Calculated properties

| Formula | Space group | System | Theory | V/N [Å³/atom] | experimental value |
|---|---|---|---|---|---|
| hafnium zirconate | Pmmn, #59 | 2 + 2 superlattice | GGA-PBEsol | 11 | - |
| SbNbO4 | Cmc21 | -0.8% biaxial strain in the (001) plane | r²SCAN | 14 | unstrained SbNbO4 (Pna21): volume 13.47 Å³/atom (diffraction) |